Computed values

gallium(III) phosphide, -1.2% biaxial strain in the (001) plane by GFN1-xTB (tight binding) → volume 22.2 Å³ per atom; vs experiment: unstrained GaP (F-43m): volume = 20.24 Å³/atom (diffraction)